compound	space group	case	functional	remark	top zone-centre optical mode [1/cm]	experiment
magnesium tin selenide (MgSnSe2)	R-3m	-	DFT (PBEsol)	without LO-TO splitting	226	-
cubic calcium hexafluorozirconate	-	+1.6% biaxial strain in the (001) plane	DFT (PBEsol)	without LO-TO splitting	604	unstrained CaZrF6 (Fm-3m): highest zone-centre phonon = 637 cm⁻¹ (powder, 295 K, micro-Raman)
lutetium tantalum oxide (LuTa7O19)	P-6c2	-	r2SCANh	without LO-TO splitting	1008	-
FeNi4	Immm	+3% biaxial strain in the (100) plane	r2SCAN meta-GGA	without LO-TO splitting	248	-